Simulation summary

Cs2LiTlCl6 in Fm-3m; PBEsol+D3(BJ); calculated min. direct gap: 1.551 eV
InSbO3 in R-3, sheet, 1 layer; HSEsol; calculated min. direct gap: 4.632 eV
Hg2Pb5S6Se in Imm2, same cell size and shape as Cd5Hg2S6Se; r2SCAN; calculated min. direct gap: 0.420 eV
CaCu2S4Si in I-42m; RS-DDH; calculated min. direct gap: 3.286 eV
MgHgBeS3 in Imm2; HSE06; calculated min. direct gap: 2.570 eV
MoNb2O8 in Cmm2, P = 7.5 GPa; GW (G₀W₀@r2SCAN); calculated min. direct gap: 2.921 eV
HgMg5STe5 in Pmm2; TPSSh; calculated min. direct gap: 2.077 eV
CdPb2S4Sn in R3m, same cell size and shape as Pb2CdSnSe4; r2SCANh; calculated min. direct gap: 1.678 eV
AsMg2PRb2 in P4mm; r2SCAN; calculated min. direct gap: 1.891 eV
Mg4Se5Zn in I-4m2, (100) slab, 6.2 Å thick film; HSE06; calculated min. direct gap: 3.340 eV
Rb4SSe in R-3m, on the lattice of K4SSe; r2SCAN; calculated min. direct gap: 2.764 eV
Na2S4SiZn in I-4, same cell size and shape as Na2ZnSiSe4; AM05; calculated min. direct gap: 2.775 eV
AlCdInTe4 in I-4; HLE17; calculated min. direct gap: 1.629 eV
monoclinic Cu2S3Si in Cc, P = 5 GPa; HSE06; calculated min. direct gap: 2.796 eV; harmonic mean of the directional hole effective masses: 0.715 m₀; vs measured: Cu2S3Si (Cc) at ambient pressure: band gap 2.56 eV (powder)
cubic indium(III) nitride, P = 7.5 GPa; HSE06; calculated min. direct gap: 0.711 eV; vs measured: InN (zincblende, F-43m) at ambient pressure: band gap 0.61 eV (direct)
germanium(IV) selenide (GeSe2) in I-42d, same cell size and shape as GeS2; GW (G₀W₀@PBEsol); calculated min. direct gap: 1.752 eV; vs measured: unstrained GeSe2 (P21/c): band gap 2.5 eV (crystalline)
S4ScTa in P2/m, +1.6% (100) biaxial strain; MGGAC; calculated min. direct gap: 0.812 eV
AsGa2InP2 in I-4m2, (001) plane strained biaxially by +3.6%, remaining dimensions unchanged; SCAN0; calculated min. direct gap: 1.686 eV
CdSSe5Zn5 in Pm; HSE06; calculated min. direct gap: 2.282 eV
AlTe6Y3 in R-3; HSE06; calculated min. direct gap: 1.710 eV
MoN2Zn in P6_3/mmc; WC; calculated min. direct gap: 1.518 eV
Pb3Se5Zn2 in R3m, same cell size and shape as Pb3Zn2S5; optB88-vdW; calculated min. direct gap: 0.560 eV
α-quartz silicon dioxide; r2SCAN; calculated min. direct gap: 6.836 eV; vs measured: SiO2 (P42/mnm): optical gap 8.75 eV (single crystal, 290 K, optical absorption threshold)
Cd3Mg2S3Se2 in Imm2, (100) slab, 8.3 Å thick film; vdW-DF-cx; calculated min. direct gap: 1.827 eV